DFT results

C on Sb's site in Ba2MgBiSb in Cmc21 (in the growth that favours it most) was studied in r2SCAN+rVV10 with HSE06 band edges, where its formation energy (charge +1, Fermi level at VBM) equals 3.38 eV, its formation energy (charge 0, Fermi level at VBM) equals 3.57 eV and its formation energy (charge -1, Fermi level at VBM) equals 4.25 eV.

Within r2SCAN+rVV10, Cs2Ho2HfTe6 in C2/m, no. 12 (remark: 4f levels left out) is found to have a calculated bandgap energy of 1.09 eV.

Within hybrid DFT (HSE06), Pd on Al's site in amorphous Al2O3 (mean over sites) (remark: this method failed its lab check; a learned potential made the glass) is found to have a (-2/-3) defect level above the top of the valence band of 4.53 eV, a (-2/-3) defect level below the bottom of the conduction band of 0.93 eV, a (-1/-3) defect level above the top of the valence band of 4.09 eV and a (-1/-3) defect level below the bottom of the conduction band of 1.37 eV.

Within DFT (r2SCAN), Hf2Zn2Ga in C2/m is found to have a reflectance at a wavelength of 450 nm of 43 %, a reflectance at a wavelength of 550 nm of 49 %, a reflectance at a wavelength of 633 nm of 49 % and a reflectance at a wavelength of 650 nm of 50 %.

Within r2SCAN+rVV10, amorphous Si0.78Zr0.22O1.106N0.596 (remark: a learned potential made the glass) is found to have an electronic contribution to the dielectric constant of 3.36 and a static dielectric constant of 8.33.

Within DFT (r2SCAN), BiCuW2O8 in P-1, no. 2 is found to have an n-type DOS effective mass of 3.4 m_e, an effective density of states in the conduction band at 300 K of 1.6e+20 cm⁻³, an energy distance from the lowest conduction band to the next of 0.33 eV, a mh of 4.8 m_e, a hole density-of-states effective mass of 6.3 m_e and a Nv at 300 K of 3.9e+20 cm⁻³.

Within hybrid DFT (HSE06), HgMn(SeO4)2 in C2/m is found to have a calculated bandgap energy of 2.27 eV.

C15H10O2 in P-1, no. 2 (under 1 GPa pressure) was studied in r2SCAN+D3(BJ), where its length of lattice vector a equals 3.631 Å, its cell length b equals 9.154 Å, its cell parameter along the c axis equals 14.54 Å, its calculated density equals 1.577 g cm⁻³, its average distance from each atom to its closest neighbor equals 1.147 Å and its d_min(O–first shell) equals 1.017 Å. Experiment gives C15H10O2 (P-1) a = 3.89, b = 9.384, c = 14.852 Å (single crystal, 296 K, single-crystal X-ray diffraction, on the paper's own axes).